At the LDA level, rosiaite-type calcium metaantimonate shows a volume of 13 A^3/atom. When it is measured, the volume is 13.27 Å³/atom (294 K, diffraction).
At the r²SCAN+rVV10 level, Rb₂B₂S₅ (Pnma) shows a volume of 27 A^3/atom.
At the SevenNet-0 (machine-learned potential) level, Sn₂AsTe (R3̄m) shows a volume of 28 A^3/atom.
At the r²SCAN+D3(BJ) level, Pd₃TeS₅ (Cm) shows a volume of 19 A^3/atom.
According to r²SCAN, AlRhNiSc (F4̄3m) has a volume of 14 A^3/atom.
At the GGA-PBEsol level, W₅Nb₄ (I4/mmm) shows a volume of 16 A^3/atom.
According to PET-OMAD-S (machine-learned potential), SrPdAg4 (P-6m2) (-3% biaxial strain in the (10-10) plane) has a volume of 20 A^3/atom.
At the r²SCAN level, CoMn₃Si₄ (R3) shows a volume of 11 A^3/atom.